DFT results

DFT-HSE06 predicts that KBrF4 (I4/mcm) has a computed least direct gap of 5.14 eV and a computed band gap with spin-orbit coupling of 5.08 eV.
DFT-HSE06 gives wolframite-type GaNbO4 a computed least direct gap of 4.89 eV, a computed band gap with spin-orbit coupling of 4.75 eV, a density of 5.94 g/cm³ and an energy above competing phases of 23 meV/atom.
DFT-HSE06 predicts that Rb5SbS4Br2 (Amm2) has a computed least direct gap of 3.59 eV, a computed band gap with spin-orbit coupling of 3.49 eV and a computed least direct gap with spin-orbit coupling of 3.60 eV.
DFT-HSE06 predicts that Cs4Ca3F10 (I4/mmm) has a computed least direct gap of 8.51 eV and a computed band gap with spin-orbit coupling of 8.41 eV.
DFT-HSE06 predicts that PaOTe (P4/nmm) has a computed least direct gap of 0.44 eV.
DFT-HSE06 gives LiLuMg18Se16S4 (P3m1) a computed least direct gap of 1.47 eV.
DFT-HSE06 gives La3YN4 (P2/c) a computed least direct gap of 0.86 eV and a computed band gap with spin-orbit coupling of 0.77 eV.
DFT-HSE06 gives AlN (P4_2/mnm) a computed least direct gap of 5.20 eV and a computed band gap with spin-orbit coupling of 5.20 eV. In the lab, AlN (F-43m) shows a smallest direct gap of 5.93 eV (film, spectroscopic ellipsometry). In the lab, AlN (phase not stated) shows a band gap of 6.2 eV (298 K, second group's measurement, ±0.1 eV, optical absorption).
DFT-HSE06 predicts that Tl5LaCl8 (I-4) has a computed least direct gap of 4.36 eV, a computed band gap with spin-orbit coupling of 4.02 eV and a computed least direct gap with spin-orbit coupling of 4.12 eV.
B3LYP gives BaHo2CuO5 (Pnma) (remark: 4f levels left out) a computed least direct gap of 3.67 eV.
DFT-HSE06 predicts that Bi2ZnB2O7 (Pba2) has a computed least direct gap of 3.97 eV.
DFT-HSE06 predicts that Na2BaHgF8 (P2/m) has a computed least direct gap of 1.20 eV and a computed band gap with spin-orbit coupling of 1.16 eV.
DFT-HSE06 predicts that Eu2ZnCoO2S2 (P3m1) has a computed least direct gap of 0.75 eV.
DFT-HSE06 gives TeSe2O6 (P21/c) a computed least direct gap of 2.98 eV, a computed band gap with spin-orbit coupling of 2.71 eV and a computed least direct gap with spin-orbit coupling of 2.84 eV.
DFT-HSE06 predicts that K2RhOs3O12 (R-3m) has a computed least direct gap of 0.16 eV.
DFT-HSE06 gives Ba3PdAl10O20 (C2/m) a computed least direct gap of 3.99 eV and a computed band gap with spin-orbit coupling of 3.97 eV.
DFT-HSE06 gives GdAgP4O12 (P2_1/c) a computed least direct gap of 5.68 eV.
DFT-HSE06 predicts that NpO2Cl (P2_1/m) has a computed least direct gap of 2.95 eV.
DFT-HSE06 gives PbCu2(TeO3)2Cl2 (P2_1) a computed least direct gap of 3.41 eV and a computed band gap with spin-orbit coupling of 3.32 eV.
r2SCAN+rVV10 gives C15H11NO2S (P-1) a computed least direct gap of 2.63 eV.
r2SCANh gives Ti2ON2 (Iba2) a computed least direct gap of 1.91 eV, a density of 4.47 g/cm³ and an energy above competing phases of 44 meV/atom.
DFT-HSE06 predicts that CaSn3Br8 (R-3m) has a computed least direct gap of 3.15 eV, a computed band gap with spin-orbit coupling of 2.95 eV and a computed least direct gap with spin-orbit coupling of 3.08 eV.
DFT-HSE06 predicts that SmAgO2 (R-3m) (remark: 4f levels left out) has a computed least direct gap of 4.26 eV and a computed band gap with spin-orbit coupling of 3.83 eV.
DFT-HSE06 predicts that 6H-BaTiO3 has a computed least direct gap of 3.32 eV and a computed band gap with spin-orbit coupling of 3.32 eV. When BaTiO3 (perovskite, P4mm) is measured, the band gap is 3.22 eV. When BaTiO3 (tetragonal, P4mm) is measured, the smallest direct gap is 3.13 eV (single crystal, 298 K, from k^2 extrapolation, optical absorption edge).
r2SCAN+rVV10 gives TiS2 (P6_3/mmc) a computed least direct gap of 0.60 eV.
DFT-HSE06 gives Rb3AlBi2 (Ibam) a computed least direct gap of 0.62 eV, a computed band gap with spin-orbit coupling of 0.28 eV and a computed least direct gap with spin-orbit coupling of 0.28 eV.
DFT-HSE06 gives AgMg2AlTe4 (I-42m) a computed least direct gap of 2.68 eV, a computed band gap with spin-orbit coupling of 2.45 eV and a computed least direct gap with spin-orbit coupling of 2.45 eV.
DFT-HSE06 predicts that Cu2CdGeS4 (I-42m) has a computed least direct gap of 1.66 eV, a density of 4.54 g/cm³ and an energy above competing phases of -18 meV/atom. In experiments on Cu2CdGeS4 (orthorhombic wurtzite-like, Pmn21), the band gap is 2.05 eV (quoted from earlier experiment). In experiments on Cu2CdGeS4 (orthorhombic, Pmn21), the density is 4.6067 g/cm³ (from X-ray cell).
DFT-HSE06 predicts that LaZnInSe3 (Cmcm) has a computed least direct gap of 2.12 eV and a computed band gap with spin-orbit coupling of 2.06 eV.
r2SCAN+U predicts that Cu3Mn2O8 (P-1) has a computed least direct gap of 1.02 eV.
DFT-HSE06 predicts that CsRb2Cu3(AsO4)2 (R-3m) has a computed least direct gap of 3.48 eV and a computed band gap with spin-orbit coupling of 3.44 eV.
r2SCAN+rVV10 gives CsKPdS2 (Imm2) a computed least direct gap of 1.79 eV.